First-principles data

rhombohedral Bi3Se4 in R-3m | r2SCAN+rVV10 (remark: doubtful: it includes the strain energy of another functional's geometry) | formation energy -0.35 eV per atom [measured: formation enthalpy = -204.5 kJ/mol, or -0.3028 eV/atom (powder, 298 K, EMF of concentration cells)]
tetragonal Ba2IrPdN in P4/mmm | r2SCAN+rVV10 | states at the Fermi level 0.46 per eV per atom
Ca3Ni2Ga4 in C2/m, (010) surface, 8.6 Å film | GGA-PBEsol | theoretical band gap 0.00 eV
trigonal Al3BP3Sb in P3m1 | LDA | density of states within about 0.2 eV of the Fermi level 0.145 states/eV per atom
orthorhombic BaMgO2 in Cmcm, substitutional F impurity at the O site, 4c site (0, 0.69, 0.25) | r2SCAN with HSE06 band edges | transition level above valence band (+1/0) 4.66 eV | transition level below conduction band (+1/0) 0.03 eV
triclinic FeC6H2O4N2·2H2O in P-1 | r2SCAN+rVV10 (remark: without LO-TO splitting) | highest zone-center phonon frequency 3451 cm⁻¹
tetragonal YCuBi2 in P4/nmm | r2SCAN+rVV10 | reflectance (450 nm) 58 % | reflectance (550 nm) 54 % | reflectance (633 nm) 53 % | reflectance (650 nm) 54 %
orthorhombic CaMg3Ag in Cmmm | r²SCAN | mean Bader basin volume (Ca) 17.1 Å³ | mean Bader basin volume (Mg) 18.6 Å³ | mean Bader basin volume (Ag) 49.6 Å³
CoRuIr in Cmcm | r²SCAN | resistivity times mean free path along worst axis 19.9 ×10⁻¹⁶ Ω m²
monoclinic K2CeAlSi4O12 in C2/c | HSE | theoretical least direct gap 3.57 eV
alpha-quartz SiO2 in P3221, interstitial H next to interstitial O | PBE0 | transition level above valence band (+1/0) 2.68 eV | transition level above valence band (0/-1) 3.17 eV
cubic Ca2PtAu in Fm-3m | r²SCAN | colour CIELAB (L*) 83 | colour CIELAB (a*) 1 | colour CIELAB (b*) 6 | colour CIELAB (C*) 6